DFT results

compound & space group & system & theory & remark & result & experiment \\
\hline
Co1 Mg14 Mn1 O16 & No. 123 & V$_{\mathrm{Mn}}^{×}$ defect, Mn-rich & r2SCAN+U & - & change in total magnetic moment 3 μB & - \\
Cu2HgO4 & I41/a & - & DFT-r2SCAN & - & average volume of copper atoms by Bader partitioning 8.9 Å³; average volume of mercury atoms by Bader partitioning 16.6 Å³; average volume of oxygen atoms by Bader partitioning 10.8 Å³ & - \\
O1 Sc1 Zr3 & No. 221 & - & r2SCAN+rVV10 & - & magnetic moment 0.00 μB per atom & - \\
RuAl(110)/polar orthorhombic hafnia-structured HfO$_2$(110) stack & - & - & r2SCAN+rVV10 & this method failed a lab check: a work of adhesion's change between two substrates & reversible work per unit area to separate the interface into two free surfaces 1.86 J/m2; work of adhesion (lesser of the work of separation and twice the metal surface energy) 1.86 J/m2; wetting angle θ 108 ° & - \\
BaNbO$_3$(100) [Pm$\bar{3}$m] grown on TiN(100) [Fm$\bar{3}$m] & - & - & r2SCAN+rVV10 & - & work per unit area to separate the interface into two free surfaces 3.24 J/m2; shortest interatomic distance across the interface 2.12 Å; work function of BaNbO$_3$ minus that of TiN -0.0966 eV & - \\
Sc4PdAl12 & Im-3m & - & DFT-r2SCAN & - & absorption cross section per particle volume (C$_{abs}$/V) for a small sphere immersed in water, 400 to 700 nm 13 μm²/μm³; absorption cross section per particle volume (C$_{abs}$/V) for a small sphere immersed in water, 700 to 1350 nm 4.2 μm²/μm³ & - \\
Y2GeSe4 & Fd-3m & - & r2SCAN+rVV10 & - & yttrium 4d occupation number per atom 1.8; germanium 4s occupation number per atom 1.9; occupied Ge 4s band centre relative to the VBM -6.96 eV; germanium 4p occupation number per atom 1.8; selenium 4p occupation number per atom 4.6; occupied Se 4p band centre relative to the VBM -2.67 eV & - \\
Cu5 S4 & No. 121 & - & DFT-r2SCAN & - & computed band-gap energy 0.00 eV & - \\
Ge1 Si5 V3 & No. 5 & - & r2SCAN+SOC & - & volume per atom 12.8 Å³ per atom & - \\
Al1 Ca2 Cu2 & No. 15 & - & DFT-r2SCAN & - & 46 component of the elastic stiffness tensor in Voigt notation 2.1 GPa & - \\
Al7 N8 Y1 & No. 8 & - & DFT-r2SCAN & - & volumetric mass density 3.59 g/cm3; energy relative to competing phases 152 meV per atom; E$_{coh}$ 5.74 eV atom⁻¹ & - \\
Sc10Bi3Te3 & P-62m & - & DFT-r2SCAN & - & 11 component of the elastic stiffness tensor in Voigt notation 130 GPa; 12 component of the elastic stiffness tensor in Voigt notation 64.0 GPa; 13 component of the elastic stiffness tensor in Voigt notation 31.8 GPa; 33 component of the elastic stiffness tensor in Voigt notation 140 GPa; 44 component of the elastic stiffness tensor in Voigt notation 28.9 GPa & - \\
Al2 Nb1 Pt1 & No. 123 & +0.75% uniaxial strain along [001] & DFT-r2SCAN & without LO-TO splitting & highest Γ-point phonon frequency 341 cm^-1 & - \\
La3Pt2CuIn3 & P-62m & +1.5% shear strain between [0001] and [1-100] & DFT-HSE06 & - & DOS within ~0.2 eV of E$_F$ 0.470 states/eV per atom; E$_{strain}$ 0.812 meV per atom; shearing stress 0.735 GPa & - \\
S2 Ta1 & No. 166 & -1.6% uniaxial strain along [1-100] & rVV10 & - & volume per atom 20.1 Å³ per atom & unstrained S2 Ta1 (Fmm2): volume 35.06 Å³/atom (diffraction) \\
Be1 Li1 P1 & No. 129 & - & DFT-r2SCAN & - & computed min. direct gap 1.97 eV & - \\
Ag1 B1 O4 Si1 & No. 82 & - & DFT-r2SCAN & - & in-plane electron effective mass m*$_{ab}$ 0.50 m_0; electron mass parallel to the c-axis 0.54 m_0 & - \\
Al2 Gd1 Ir1 & No. 63 & - & DFT-r2SCAN & - & magnetic moment 1.88 μB per atom & - \\
Cd1 N2 Si1 & No. 166 & on the lattice of CdCN2 & AM05 & - & DOS within ~0.2 eV of E$_F$ 0.166 states/eV per atom; average electron speed at the Fermi level 3.117 10⁵ m/s & - \\
vacancy-ordered double perovskite K$_2$TiCl$_6$ & No. 225 & - & r2SCAN+U+rVV10 & - & G-modulus 11 GPa; E-modulus 27 GPa & - \\
Ca1 Ir4 Y1 & No. 216 & - & DFT-r2SCAN & - & free-carrier plasma frequency 3.48 eV; rms band velocity at the Fermi level 3.03 ×10⁵ m/s; ρ$_0$ × λ 13.6 ×10⁻¹⁶ Ω m² & - \\
C$_{12}$H$_{14}$O$_2$ & No. 2 & - & r2SCAN+rVV10 shifted to the HSE06 gap & - & refractive index at 589 nm at 12° to the c axis 1.63; n (λ = 589 nm, E at 36° to a) 1.67; real part of the refractive index at 589 nm with the electric field 44° off the b axis 1.79 & - \\
Rh1 Sb1 Zr1 & No. 216 & n-type conduction & HSE06 + SOC & - & Seebeck coefficient at 900 K and a carrier concentration of 1e+18 cm⁻³ -778 μV/K; Seebeck coefficient at 900 K and a carrier concentration of 1e+19 cm⁻³ -582 μV/K; Seebeck coefficient at 900 K and a carrier concentration of 1e+20 cm⁻³ -385 μV/K; Seebeck coefficient at 900 K and a carrier concentration of 1e+21 cm⁻³ -194 μV/K & - \\
Ba2BiSbO6 & Fm-3m & - & DFT-r2SCAN & - & 11 component of the elastic stiffness tensor in Voigt notation 260 GPa; 12 component of the elastic stiffness tensor in Voigt notation 71.7 GPa; 44 component of the elastic stiffness tensor in Voigt notation 51.1 GPa & - \\